| crystal | symmetry | system | functional | result | measured |
|---|---|---|---|---|---|
| SnRuIrO6 | P42nm | - | r2SCAN shifted to the HSE06 gap | long-wavelength refractive index 3.11; electronic contribution to the dielectric constant 9.69; refractive index n (λ = 589 nm) 3.03; long-wavelength Δn 0.136; Δn at 589 nm 0.337; direct absorption onset at α = 1 μm⁻¹ 1.67 eV | - |
| A15 niobium-germanium | - | +3% uniaxial strain along [001] | r2SCAN | mean atomic volume 17.2 A^3/atom | unstrained Nb3Ge (Pm-3n): volume = 17.25 Å³/atom (diffraction) |